Computed values

trigonal BaGe$_2$B$_2$O$_8$ (P$\bar{3}$c1)
functional: PBEsol
ΔE$_f$: -2.28 eV/atom

Sn4AsSe3 (Pm-3m)
functional: r2SCAN
ΔE$_f$: -0.29 eV/atom

AcB6 (Im-3m)
functional: r2SCAN
ΔE$_f$: -0.03 eV/atom

tetragonal Hf$_2$N$_2$Te (I4/mmm)
functional: r2SCAN
ΔE$_f$: -1.54 eV/atom

BeSiN2 (Pmc21)
functional: r2SCAN
ΔE$_f$: -1.40 eV/atom

rhombohedral AgScSe$_2$ (R3m)
functional: r2SCAN
ΔE$_f$: -1.27 eV/atom

monoclinic Y$_2$MgTe$_2$Br$_4$ (C2/m)
functional: r2SCAN
ΔE$_f$: -1.80 eV/atom

NdAuAs2 (#119)
functional: r2SCAN+rVV10
ΔE$_f$: -0.80 eV/atom

monoclinic Na$_2$NbWO$_5$N (Pc)
functional: r2SCAN
ΔE$_f$: -2.25 eV/atom

MoRuN (P4/nmm)
functional: vdW-DF
remark: doubtful: it includes the strain energy of another functional's geometry
ΔE$_f$: -0.16 eV/atom

orthorhombic KFeF$_4$ (Cmcm)
functional: r2SCAN
ΔE$_f$: -2.83 eV/atom

monoclinic CsLiCd$_5$O$_6$ (Cm)
functional: r2SCAN
ΔE$_f$: -1.27 eV/atom

orthorhombic Ca$_2$TiO$_4$ (Pnma)
functional: r2SCAN
ΔE$_f$: -3.39 eV/atom

hexagonal NaSe (P6$_3$/mmc)
functional: r2SCAN+rVV10
ΔE$_f$: -1.00 eV/atom
experiment: formation enthalpy = -193.9 kJ/mol (reaction calorimetry in liquid ammonia)

orthorhombic CaBi$_2$Te$_2$S$_2$ (Pnma)
functional: rev-vdW-DF2
ΔE$_f$: -0.73 eV/atom

monoclinic Rb$_3$GdF$_6$ (P2$_1$/c)
functional: PBE
ΔE$_f$: -3.28 eV/atom

orthorhombic RbPbI$_3$ (Cmcm)
functional: r2SCAN+rVV10
ΔE$_f$: -1.15 eV/atom

Li2Sr2H5Cl (P4mm)
functional: r2SCAN
ΔE$_f$: -0.86 eV/atom

orthorhombic VBeGe (Pnma)
functional: PBE
ΔE$_f$: -0.14 eV/atom

trigonal Eu$_3$BrCl$_5$ (P3m1)
functional: r2SCAN
ΔE$_f$: -2.67 eV/atom

tetragonal Gd$_2$Pd$_5$S$_8$ (P$\bar{4}$m2)
functional: r2SCAN
ΔE$_f$: -1.07 eV/atom

KPtP (P63/mmc)
functional: r2SCAN
ΔE$_f$: -0.62 eV/atom

SnP2SeS5 (P1)
functional: HSE06+D3
ΔE$_f$: -0.33 eV/atom

trigonal LuAl$_2$GeSi (P3m1)
functional: r2SCAN
ΔE$_f$: -0.38 eV/atom